Calculated properties

When Rb2 Te5 [C2/m] is calculated with r2SCAN+rVV10, the vibrational entropy (50 K) is 88.9 J/(mol K), the vibrational entropy (100 K) is 184.8 J/(mol K), the vibrational entropy (200 K) is 297.5 J/(mol K), the vibrational entropy (298 K) is 366.1 J/(mol K), the vibrational entropy (600 K) is 487.2 J/(mol K) and the vibrational entropy (1000 K) is 576.1 J/(mol K).
We ran r2SCAN+rVV10 on TcH3C2O2Cl2 [P-1] and found that its vibrational entropy (50 K) is 21 J/(mol K), its vibrational entropy (100 K) is 56 J/(mol K), its vibrational entropy (200 K) is 120 J/(mol K), its vibrational entropy (298 K) is 171 J/(mol K), its vibrational entropy (600 K) is 283 J/(mol K) and its vibrational entropy (1000 K) is 385 J/(mol K).
We ran DFT-r2SCAN on B1 Zr2 [C2/m] and found that its energy above hull is 59 meV/atom, its cohesive energy is 6.33 eV/atom, its states at Fermi level is 0.59 per eV per atom, its unenhanced Sommerfeld coefficient is 4.14 mJ/(mol K²) and its density is 6.31 g/cm³.
When Ba3 C5 F2 La2 O15 [C2/m] is calculated with DFT-r2SCAN, the vibrational entropy (50 K) is 54 J/(mol K), the vibrational entropy (100 K) is 184 J/(mol K), the vibrational entropy (200 K) is 410 J/(mol K), the vibrational entropy (298 K) is 578 J/(mol K), the vibrational entropy (600 K) is 937 J/(mol K) and the vibrational entropy (1000 K) is 1245 J/(mol K).
Experiment gives Bi2 Te1 (P-3m1) a standard entropy of 173 J/(mol K) (powder, 298 K, EMF of concentration cells). We ran r2SCAN+rVV10 on Bi2 Te1 [P-3m1] and found that its vibrational entropy (50 K) is 38.7 J/(mol K), its vibrational entropy (100 K) is 79.8 J/(mol K), its vibrational entropy (200 K) is 128.7 J/(mol K), its vibrational entropy (298 K) is 157.8 J/(mol K), its vibrational entropy (600 K) is 209.7 J/(mol K) and its vibrational entropy (1000 K) is 248.1 J/(mol K).
We ran PBEsol+DMFT on a (0 0 1)-oriented Nb1 W1 surface [P4/nmm] (6.5-Å-thick slab) and found that its electronic heat capacity coefficient γ is 8.948 mJ/(mol K²).
We ran DFT-r2SCAN on CuCd2InS4 [I-42m] and found that its vibrational entropy (50 K) is 44.0 J/(mol K), its vibrational entropy (100 K) is 107.2 J/(mol K), its vibrational entropy (200 K) is 208.0 J/(mol K), its vibrational entropy (298 K) is 278.4 J/(mol K), its vibrational entropy (600 K) is 412.0 J/(mol K) and its vibrational entropy (1000 K) is 512.8 J/(mol K).
We ran DFT-r2SCAN on monoclinic lithium stannate (Li2SnO3) [C2/c] and found that its vibrational entropy (50 K) is 5.4 J/(mol K), its vibrational entropy (100 K) is 23.4 J/(mol K), its vibrational entropy (200 K) is 69.0 J/(mol K), its vibrational entropy (298 K) is 111.0 J/(mol K), its vibrational entropy (600 K) is 201.6 J/(mol K) and its vibrational entropy (1000 K) is 274.8 J/(mol K).
When Ca1 Ga2 Rh3 [P6/mmm] is calculated with PBEsol+DMFT, the electronic heat capacity coefficient γ is 7.920 mJ/(mol K²).
When YNiGaGe2 [Cmmm] is calculated with DFT-r2SCAN, the energy above hull is 20 meV/atom, the cohesive energy is 4.48 eV/atom, the states at Fermi level is 0.40 per eV per atom, the unenhanced Sommerfeld coefficient is 4.75 mJ/(mol K²) and the density is 6.70 g/cm³.
We ran DFT-r2SCAN on Sc2ZrIn3 [P4/mmm] and found that its energy above hull is 1 meV/atom, its cohesive energy is 4.01 eV/atom, its states at Fermi level is 0.58 per eV per atom, its unenhanced Sommerfeld coefficient is 8.28 mJ/(mol K²) and its density is 6.58 g/cm³.
When Mg4 Pt5 Sc1 [P4/mmm] is calculated with DFT-r2SCAN, the energy above hull is 15 meV/atom, the cohesive energy is 4.92 eV/atom, the states at Fermi level is 0.27 per eV per atom, the unenhanced Sommerfeld coefficient is 6.3 mJ/(mol K²), the density is 11.62 g/cm³ and the formation energy with spin-orbit coupling is -0.949 eV/atom.
We ran DFT-r2SCAN on Ir5 Ta1 Ti4 [P4/mmm] and found that its energy above hull is 33 meV/atom, its cohesive energy is 7.11 eV/atom, its states at Fermi level is 0.75 per eV per atom, its unenhanced Sommerfeld coefficient is 17.6 mJ/(mol K²), its density is 14.71 g/cm³ and its formation energy with spin-orbit coupling is -0.874 eV/atom.
In experiments on PbI2 (P-3m1), the standard entropy is 175 J/(mol K) (298.15 K, evaluated compilation). We ran r2SCAN+rVV10 on 6R-lead(II) iodide (PbI2) [R-3m] and found that its vibrational entropy (50 K) is 48.9 J/(mol K), its vibrational entropy (100 K) is 92.7 J/(mol K), its vibrational entropy (200 K) is 142.5 J/(mol K), its vibrational entropy (298 K) is 171.9 J/(mol K), its vibrational entropy (600 K) is 223.8 J/(mol K) and its vibrational entropy (1000 K) is 262.2 J/(mol K).
When Cs1 Mo6 Se7 (R-3) is measured, the density is 6.33 g/cm³ (X-ray density from lattice parameters). When Cs1 Mo6 Se7 [R-3] is calculated with DFT-r2SCAN, the energy above hull is 8 meV/atom, the cohesive energy is 4.48 eV/atom, the states at Fermi level is 0.38 per eV per atom, the unenhanced Sommerfeld coefficient is 12.5 mJ/(mol K²) and the density is 6.09 g/cm³.
We ran DFT-r2SCAN on Bi1 Lu1 O3 [R3c] and found that its isochoric heat capacity (50 K) is 27.5 J/(mol K), its isochoric heat capacity (100 K) is 55.0 J/(mol K), its isochoric heat capacity (200 K) is 89.5 J/(mol K), its isochoric heat capacity (298 K) is 105.0 J/(mol K), its isochoric heat capacity (600 K) is 119.0 J/(mol K) and its isochoric heat capacity (1000 K) is 122.5 J/(mol K).
We ran PBEsol+DMFT on Sc2ZrTiCo4 [P4/mmm] and found that its electronic heat capacity coefficient γ is 31.976 mJ/(mol K²).
When La4 Rh3 [I-43d] is calculated with DFT-r2SCAN, the isochoric heat capacity (50 K) is 114.8 J/(mol K), the isochoric heat capacity (100 K) is 155.4 J/(mol K), the isochoric heat capacity (200 K) is 169.4 J/(mol K), the isochoric heat capacity (298 K) is 172.2 J/(mol K), the isochoric heat capacity (600 K) is 174.3 J/(mol K) and the isochoric heat capacity (1000 K) is 174.3 J/(mol K).
We ran DFT-r2SCAN on Mo4 Zn5 [I4/mmm] and found that its energy above hull is 99 meV/atom, its cohesive energy is 3.28 eV/atom, its states at Fermi level is 0.26 per eV per atom, its unenhanced Sommerfeld coefficient is 5.49 mJ/(mol K²) and its density is 8.96 g/cm³.
When Ag5 Al3 [P-1] is calculated with DFT-r2SCAN, the energy above hull is 22 meV/atom, the cohesive energy is 3.17 eV/atom, the states at Fermi level is 0.25 per eV per atom, the unenhanced Sommerfeld coefficient is 4.80 mJ/(mol K²) and the density is 7.82 g/cm³.
When Au2 In1 Sr2 [C2/c] is calculated with DFT-r2SCAN, the energy above hull is 29 meV/atom, the cohesive energy is 3.31 eV/atom, the states at Fermi level is 0.62 per eV per atom, the unenhanced Sommerfeld coefficient is 7.30 mJ/(mol K²), the density is 8.23 g/cm³ and the formation energy with spin-orbit coupling is -0.752 eV/atom.
We ran DFT-r2SCAN on La3 N6 Nb2 [I4/mmm] and found that its vibrational entropy (50 K) is 23 J/(mol K), its vibrational entropy (100 K) is 79 J/(mol K), its vibrational entropy (200 K) is 184 J/(mol K), its vibrational entropy (298 K) is 266 J/(mol K), its vibrational entropy (600 K) is 437 J/(mol K) and its vibrational entropy (1000 K) is 571 J/(mol K).
When Ca1 Ga2 In4 [Cmmm] is calculated with DFT-r2SCAN, the energy above hull is 99 meV/atom, the cohesive energy is 2.66 eV/atom, the states at Fermi level is 0.44 per eV per atom, the unenhanced Sommerfeld coefficient is 7.21 mJ/(mol K²) and the density is 6.14 g/cm³.
When Ba2 O1 Te1 [P4/nmm] is calculated with r2SCAN+rVV10, the vibrational entropy (50 K) is 30.8 J/(mol K), the vibrational entropy (100 K) is 73.6 J/(mol K), the vibrational entropy (200 K) is 130.4 J/(mol K), the vibrational entropy (298 K) is 167.6 J/(mol K), the vibrational entropy (600 K) is 235.2 J/(mol K) and the vibrational entropy (1000 K) is 286.0 J/(mol K).
When Ca3 In2 Zn2 [Cmmm] is calculated with DFT-r2SCAN, the energy above hull is 37 meV/atom, the cohesive energy is 2.43 eV/atom, the states at Fermi level is 0.47 per eV per atom, the unenhanced Sommerfeld coefficient is 7.70 mJ/(mol K²) and the density is 4.48 g/cm³.
When Sr2YNbO6 (strontium yttrium niobate) [P2_1/c] is calculated with DFT-r2SCAN, the vibrational entropy (50 K) is 17 J/(mol K), the vibrational entropy (100 K) is 63 J/(mol K), the vibrational entropy (200 K) is 157 J/(mol K), the vibrational entropy (298 K) is 232 J/(mol K), the vibrational entropy (600 K) is 388 J/(mol K) and the vibrational entropy (1000 K) is 511 J/(mol K).
Experimentally, TiAl (P4/mmm) has a standard entropy of 52.3 J/(mol K) (298 K). We ran DFT-PBEsol on TiAl (titanium aluminide) [P-6m2] and found that its entropy at 298.15 K is 54.58 J/(mol K).
We ran DFT-r2SCAN on Ga1 Ni1 Sr6 [Amm2] and found that its energy above hull is 84 meV/atom, its cohesive energy is 2.35 eV/atom, its states at Fermi level is 0.79 per eV per atom, its unenhanced Sommerfeld coefficient is 14.96 mJ/(mol K²) and its density is 3.16 g/cm³.
When Ca2 Ga3 Pt1 [Cm] is calculated with DFT-r2SCAN, the energy above hull is 2 meV/atom, the cohesive energy is 3.85 eV/atom, the states at Fermi level is 0.31 per eV per atom, the unenhanced Sommerfeld coefficient is 4.44 mJ/(mol K²), the density is 6.52 g/cm³ and the formation energy with spin-orbit coupling is -0.783 eV/atom.
We ran PBEsol+DMFT on Al1 Nb1 Ta1 [I4mm] and found that its electronic heat capacity coefficient γ is 8.367 mJ/(mol K²).
Experiment gives FeTe2 (Pnnm) at ambient pressure a heat capacity of 17.6 cal/(mol K) (298 K) and a standard entropy of 100.2 J/(mol K) (298.15 K, calorimetry). When marcasite iron ditelluride (FeTe2) [Pnnm] (pressure: 4.5 GPa) is calculated with PET-OMAD-S (machine-learned potential), the lowest optical phonon at the zone centre (negative if imaginary) is 106.7 cm⁻¹, the mean linear thermal expansion coefficient at 300 K is 8.212 10⁻⁶/K, the mean Grüneisen parameter at 300 K is 1.572, the heat capacity at constant pressure at 300 K is 70.41 J/(mol K) and the entropy at 298.15 K is 92.94 J/(mol K).
In experiments on AgInSe2 (chalcopyrite, I-42d), the density is 5.82 g/cm³ (298 K) and the bulk modulus is 42 GPa. In experiments on AgInSe2 (I-42d), the volume is 27.00 Å³/atom (diffraction). When AgInSe2 (silver indium selenide) [R-3m] is calculated with DFT-r2SCAN, the volume at 300 K is 23.04 Å³/atom, the density at 300 K is 6.86 g/cm³, the static bulk modulus is 66 GPa, the bulk modulus at 0 K is 65 GPa, the bulk modulus at 300 K is 60 GPa and the heat capacity at constant pressure at 300 K is 102.8 J/(mol K).